Calculated properties

PET-OMat-S (machine-learned potential) run on InAuAgSb (space group P3m1) finished: elastic stiffness coefficient c44 = 24.56 GPa, Poisson's ratio (Voigt–Reuss–Hill average) = 0.392
r2SCAN run on Sr2La3N3H4 (space group #139) finished: computed Kane energy EP of the lowest direct interband transition = 1.30 eV
r2SCAN run on K2PtAs2 (space group #63) finished: crystallographic density Dx = 4.99 g cm⁻³, atomisation energy per atom = 3.25 eV per atom
LDA run on α-quartz germanium(IV) oxide (space group #154) finished: low-frequency dielectric constant = 6.5; vs experimental value: GeO2 (P42/mnm): static permittivity = 14.5 (single crystal, in the basal plane, infrared reflectance)
HSE06 run on Cu2Si2S5 (space group #5) finished: computed Eg (direct) = 3.37 eV
r2SCAN run on AgBiO2 (space group #166) finished: crystallographic density Dx = 7.88 g cm⁻³, atomisation energy per atom = 3.47 eV per atom
r2SCAN+U run on Cs3Cr2F12 (space group #8) finished: V/N = 20.8 Å³/atom
r2SCAN run on (11-20)-oriented AcPdGe surface (space group #187) finished: electron work function = 3.41 eV